First-principles data

| Formula | Symmetry | System | experiment | Theory | Result |
|---|---|---|---|---|---|
| In5ScN6 | P31m | - | - | PET-OMat-S+D3(BJ) (machine-learned potential) | frequency of the lowest Γ-point optical mode (negative values denote imaginary frequencies) 94.40 1/cm |
| α-MoB2 | P6/mmm | at 8 GPa | - | DFT (PBEsol) | frequency of the lowest Γ-point optical mode (negative values denote imaginary frequencies) 314.9 1/cm |
| beta-MgPd3 | - | - | - | DFT (LDA) | frequency of the lowest Γ-point optical mode (negative values denote imaginary frequencies) 143.7 1/cm |
| zinc-blende ZnSe | - | under biaxial strain of +1.6% in the (001) plane | unstrained ZnSe (F-43m): thermal conductivity = 18 W/(m K) (300 K, CVD material), thermal conductivity = 0.19 W/(cm K) (298 K) | DFT (PBEsol) | frequency of the lowest Γ-point optical mode (negative values denote imaginary frequencies) 203.4 1/cm; directionally averaged lattice thermal conductivity κL at 300 K 17.89 W/m-K; κL perpendicular to c at 300 K 18.23 W/m-K; phonon thermal conductivity along the c-axis at 300 K 17.22 W/m-K; isotropic average of the lattice thermal conductivity tensor at 300 K in the absence of isotopic disorder 18.83 W/m-K |
| B3 ZnO | - | +2.4% (001) biaxial strain, out-of-plane dimension fixed | - | DFT (PBE) | frequency of the lowest Γ-point optical mode (negative values denote imaginary frequencies) 324.6 1/cm |
| epsilon-TiH2 | I4/mmm | - | TiH2 (Fm-3m): resistivity = 71 μΩ cm (polycrystal, 298 K, AC impedance at 10 Hz) | DFT (PBEsol) | frequency of the lowest Γ-point optical mode (negative values denote imaginary frequencies) 1144 1/cm; phonon resistivity ρph perpendicular to c at T = 300 K 24.57 μΩ-cm; phonon contribution to the c-axis resistivity at 300 K 22.63 μΩ-cm; EPC constant λ 0.252; electron mean free path λ (300 K) 7.275 nm |
| NiAs-type SnCu | - | 6 GPa | - | SevenNet-l3i5 (machine-learned potential) | frequency of the lowest Γ-point optical mode (negative values denote imaginary frequencies) 109.3 1/cm |
| Ti4PtAl7 | Pmmm | - | - | PET-OMat-S (machine-learned potential) | frequency of the lowest Γ-point optical mode (negative values denote imaginary frequencies) 71.31 1/cm |
| PtAu | R-3m | - | - | DFT (PBE) | frequency of the lowest Γ-point optical mode (negative values denote imaginary frequencies) 56.90 1/cm |
| Y2InN3 | P-3m1 | - | - | optB88-vdW | frequency of the lowest Γ-point optical mode (negative values denote imaginary frequencies) 92.94 1/cm |
| cubic Na3SbSe4 | - | - | - | DFT (r2SCAN) | frequency of the lowest Γ-point optical mode (negative values denote imaginary frequencies) 55.28 1/cm |
| TaHfC2 | P-3m1 | - | - | DFT (PBE) | frequency of the lowest Γ-point optical mode (negative values denote imaginary frequencies) 43.20 1/cm |
| AuCuGe2 | P-3m1 | - | - | DFT (PBEsol) | frequency of the lowest Γ-point optical mode (negative values denote imaginary frequencies) 73.32 1/cm; phonon resistivity ρph perpendicular to c at T = 300 K 14.35 μΩ-cm; phonon contribution to the c-axis resistivity at 300 K 20.59 μΩ-cm; EPC constant λ 0.763; electron mean free path λ (300 K) 6.201 nm |
| O3-NaCoO2 | R-3m | - | thermal conductivity = 37 W/(m K) (in the basal plane, 300 K) | DFT (PBEsol) | frequency of the lowest Γ-point optical mode (negative values denote imaginary frequencies) 197.8 1/cm; directionally averaged lattice thermal conductivity κL at 300 K 35.12 W/m-K; κL perpendicular to c at 300 K 46.18 W/m-K; isotropic average of the lattice thermal conductivity tensor at 300 K in the absence of isotopic disorder 35.14 W/m-K |
| HfZrCN | P3m1 | - | - | DFT (r2SCAN) | frequency of the lowest Γ-point optical mode (negative values denote imaginary frequencies) 159.5 1/cm |
| 3R-CuAlO2 | - | under biaxial strain of +1% in the (0001) plane | unstrained CuAlO2 (delafossite, R-3m): thermal conductivity = 3.5 W/(m K) (298 K, bulk material), thermal conductivity = 3.5 W/(m K) (298 K) | PET-OMAD-S (machine-learned potential) | frequency of the lowest Γ-point optical mode (negative values denote imaginary frequencies) 143.8 1/cm; directionally averaged lattice thermal conductivity κL at 300 K 40.32 W/m-K; κL perpendicular to c at 300 K 35.66 W/m-K; phonon thermal conductivity along the c-axis at 300 K 49.63 W/m-K; isotropic average of the lattice thermal conductivity tensor at 300 K in the absence of isotopic disorder 40.81 W/m-K |
| Heusler LiPd2Ge | Fm-3m | ε_[001] = -3%, uniaxial | - | DFT (PBEsol) | frequency of the lowest Γ-point optical mode (negative values denote imaginary frequencies) 120.1 1/cm |
| Pb4SnSe5 | I4/mmm | - | - | GFN1-xTB (tight binding) | frequency of the lowest Γ-point optical mode (negative values denote imaginary frequencies) 19.43 1/cm |
| B2 PdCu | Pm-3m | +2.4% biaxial strain in the (001) plane | - | MEAM (force field) | frequency of the lowest Γ-point optical mode (negative values denote imaginary frequencies) 162.2 1/cm |
| cubic LaH2 | - | under biaxial strain of +2% in the (001) plane | - | SevenNet-0 (machine-learned potential) | frequency of the lowest Γ-point optical mode (negative values denote imaginary frequencies) 586.1 1/cm |
| α-Ti | P63/mmc | 15 GPa | - | DFT (LDA) | frequency of the lowest Γ-point optical mode (negative values denote imaginary frequencies) 87.73 1/cm |
| lonsdaleite (C) | P63/mmc | - | - | DFT (PBEsol) | frequency of the lowest Γ-point optical mode (negative values denote imaginary frequencies) 514.4 1/cm |
| Ta3Ru2W | P4/mmm | - | - | DFT (r2SCAN) | frequency of the lowest Γ-point optical mode (negative values denote imaginary frequencies) 81.78 1/cm |
| HfSiC2 | P-4m2 | - | - | PET-MAD-S 1.6 (machine-learned potential) | frequency of the lowest Γ-point optical mode (negative values denote imaginary frequencies) 247.5 1/cm |
| ZrZnP | P-62m | - | - | SevenNet-l3i5 (machine-learned potential) | frequency of the lowest Γ-point optical mode (negative values denote imaginary frequencies) 61.52 1/cm |
| 1T-PdTe2 | - | under biaxial strain of +2.4% in the (0001) plane | - | PET-MAD-S 1.6 (machine-learned potential) | frequency of the lowest Γ-point optical mode (negative values denote imaginary frequencies) 69.42 1/cm |
| K2OsF5Br | I4mm | - | - | SevenNet-l3i5 (machine-learned potential) | frequency of the lowest Γ-point optical mode (negative values denote imaginary frequencies) -42.65 1/cm |
| α-NiS | P63/mmc | - | - | DFT (PBEsol) | frequency of the lowest Γ-point optical mode (negative values denote imaginary frequencies) 94.15 1/cm |
| delafossite AgInO2 | R-3m | - | - | DFT (PBEsol) | frequency of the lowest Γ-point optical mode (negative values denote imaginary frequencies) 84.17 1/cm; directionally averaged lattice thermal conductivity κL at 300 K 18.99 W/m-K; κL perpendicular to c at 300 K 16.47 W/m-K; phonon thermal conductivity along the c-axis at 300 K 24.02 W/m-K; isotropic average of the lattice thermal conductivity tensor at 300 K in the absence of isotopic disorder 19.07 W/m-K |
| Al2NP | R-3m | - | - | DFT (PBE) | frequency of the lowest Γ-point optical mode (negative values denote imaginary frequencies) 175.9 1/cm |
| NaZnP | F-43m | - | - | DFT (PBEsol) | frequency of the lowest Γ-point optical mode (negative values denote imaginary frequencies) 173.8 1/cm |
| TiNiSn | F-43m | using the HfNiSn cell parameters | - | DFT (PBE) | frequency of the lowest Γ-point optical mode (negative values denote imaginary frequencies) 189.2 1/cm |